* Ti2HfMoC4 (C2/m), (010) surface, 7.7 Å film: r2SCAN+SOC workfunction 3.75 eV
* Y2Cu2Zn (P4/mbm, no. 127): r2SCAN ρλ along the worst axis 15.6 ×10⁻¹⁶ Ω m²
* mercury thioindate thiospinel, (100) face: r2SCAN γ_surf 0.42 J m⁻²
* Pnma MoO3(100) on Fm-3m HgF2(110): r2SCAN+rVV10 interface separation energy 0.242 J m⁻², minimum interfacial distance 2.67 Å, potential step due to the interface dipole -0.376 eV
* Ta2GeB (P63/mmc, no. 194): r2SCAN λ at the reflectance dip 550 nm, dip reflectivity R_dip 44 %
* NiRhAl2 (Pmma): r2SCAN imaginary part of the interband dielectric function at 3 eV 8.6, imaginary part of the interband dielectric function at 5 eV 6.6
* PuAl4 (Imma, no. 74): r2SCAN C44 52.3 GPa, C55 70.0 GPa, C66 64.4 GPa
* Ba5Ga5Si (P-6m2, no. 187): r2SCAN unscreened Drude plasma energy 2.45 eV, smallest eigenvalue of the unscreened plasma frequency tensor 2.15 eV, lowest plasmon energy ħω_pl 9.97 eV, absorptance averaged over the solar spectrum in the opaque limit 50 %, daylight transmittance of a 10 nm film 25 %, spectral width of the indefinite-permittivity range 0.00 eV
* TaPt3 (Fmmm): PBEsol N(E) within ~0.4 eV of E_F 0.441 states/eV per atom, max. Γ phonon freq. (computed cell) 184.6 cm⁻¹
* CsOsRhP2 (I-4m2): r2SCAN imaginary part of the interband dielectric function at 3 eV 11, imaginary part of the interband dielectric function at 5 eV 5.0
* YSn3/AlN(10-10): r2SCAN with HSE06 band edges (remark: this method failed its lab check) barrier height Φ_Bn 2.51 eV, barrier height Φ_Bp 3.10 eV
* Sr2HgAsP (Cmc21, no. 36): r2SCAN+rVV10 shifted to the HSE06 gap n(0) 3.18, ε_∞ 10.1, real part of the complex refractive index at 589 nm 3.63, long-wavelength refractive-index anisotropy 0.141, optical anisotropy Δn (589 nm) 0.140, E_onset (direct absorption, α = 1/μm) 1.07 eV
* Bi3Se4(0001) (R-3m) on top of NbN(10-11) (P-6m2): r2SCAN+rVV10 interface separation energy 2.67 J m⁻², minimum interfacial distance 2.61 Å, work function difference (Bi3Se4 minus NbN) 1.23 eV
* LiAgTe (F-43m, no. 216): r2SCAN shifted to the HSE06 gap direct-transition absorption coefficient α(589 nm) 7.7 per μm, theoretical maximum power conversion efficiency of a 0.5 μm thick solar cell from direct absorption 31.0 %
* Zr2Ti3Ru (R-3m, no. 166): r2SCAN imaginary part of the interband dielectric function at 3 eV 18, imaginary part of the interband dielectric function at 5 eV 10
* Rb14Ba2O9 (P-3, no. 147): r2SCAN+rVV10 shifted to the HSE06 gap theoretical absorption onset relative to the band gap 0.63 eV, E_onset (direct absorption, α = 10/μm) 3.75 eV, direct-transition absorption coefficient α(589 nm) 0.00 per μm, theoretical maximum power conversion efficiency of a 0.5 μm thick solar cell from direct absorption 3.7 %
* HgReO3 (P21/m): r2SCAN+rVV10 (remark: the magnetic order is undecided) net magnetic moment μ 0.10 μ_B/atom
* CaYPt2 (P4/mmm, no. 123): r2SCAN C11 143 GPa, C12 65.7 GPa, C13 60.5 GPa, C33 134 GPa, C44 36.6 GPa, C66 41.4 GPa
* NaTa3O8 (Ibam, no. 72), Na self-interstitial: r2SCAN with HSE06 band edges transition level ε(+/0) measured from the VBM 4.22 eV, transition level ε(+/0) measured down from the CBM 0.01 eV
* Ti5Ta (P-62m, no. 189): HISS frequency of the lowest Γ-point optical mode (negative values denote imaginary frequencies) 67.85 cm⁻¹
* Zr6CO2 (P-31m, no. 162): r2SCAN D_calc 6.71 g/cc, ΔE vs. competing phases 71 meV per atom, cohesive energy (E_coh) 6.79 eV atom⁻¹, density of states at the Fermi level 0.82 per eV per atom
* Cu3In2 (P-3m1), on the lattice of Ag3In2: PBEsol N(E) within ~0.2 eV of E_F 0.303 states/eV per atom, intraband plasma frequency ω_p (isotropic average) 6.043 eV, in-plane Drude plasma frequency 6.256 eV, c-axis Drude plasma frequency 5.594 eV, ρ × λ (directional average) 13.70 10⁻¹⁶ Ω m², ρλ perpendicular to the c-axis 12.76 10⁻¹⁶ Ω m²
* quartz (silicon dioxide) (P3221, no. 154), defect pair of substitutional C on the O site and substitutional Ga on the Si site: PBE0 (remark: C_O–Ga_Si(+3) can rearrange into a lower defect; C_O–Ga_Si(+3) may not be converged; C_O–Ga_Si can rearrange into a lower defect; the host may rearrange around C_O–Ga_Si(+3)) pairing energy (energy released on pairing) for (C_O–Ga_Si)³⁺ formed from C_O²⁺ + Ga_Si⁺ 6.18 eV
* P6/mmm ZrB2(10-11) on P212121 ZnO2H2(001): r2SCAN+rVV10 (remark: this method failed a lab check: work of separation) interface separation energy 1.78 J m⁻²
* Mg6AgGa5 (Cmmm, no. 65): r2SCAN spectral width of the indefinite-permittivity range 0.00 eV, average imaginary part of the interband relative permittivity (800–2500 nm) 43
* CuZr (Pm-3m, no. 221): LDA N(E) within ~0.2 eV of E_F 1.377 states/eV per atom, Fermi velocity averaged over the Fermi surface 3.012 10⁵ m/s
* Ni8Ge2Si (C2/m, no. 12): r2SCAN imaginary part of the interband dielectric function at 3 eV 8.9, imaginary part of the interband dielectric function at 5 eV 9.1
* yttrium orthoborate (R-3c, no. 167), 300 K: r2SCAN a-axis phonon thermal conductivity κ_ph 6.5 W/m-K, lattice contribution to the b-axis thermal conductivity 6.5 W/m-K, phonon thermal conductivity parallel to c 6.5 W/m-K
* LaSF (P63/mmc): r2SCAN band gap E_g neglecting spin-orbit coupling (r2SCAN) 3.39 eV [experiment: LaSF (P4/nmm): optical gap = 2.8 eV (at an unstated temperature)]
* InGaPAs (P3m1, no. 156): r2SCAN frequency of the lowest Γ-point optical mode (negative values denote imaginary frequencies) 35.20 cm⁻¹
* KUCl5 (C2/c, no. 15): r2SCAN+U shifted to the HSE06 gap E_onset (direct absorption, α = 1/μm) 4.52 eV, theoretical absorption onset relative to the band gap 1.15 eV, E_onset (direct absorption, α = 10/μm) 4.88 eV, direct-transition absorption coefficient α(589 nm) 0.00 per μm, theoretical maximum power conversion efficiency of a 0.5 μm thick solar cell from direct absorption 0.1 %
* Ga7Se10 (R32, no. 155), Se vacancy, 9d: 0.59, 0, 0: HSE06 transition level ε(0/-) measured from the VBM 1.59 eV, transition level ε(0/-) measured down from the CBM 0.96 eV, transition level ε(-/2-) measured from the VBM 1.90 eV, transition level ε(-/2-) measured down from the CBM 0.65 eV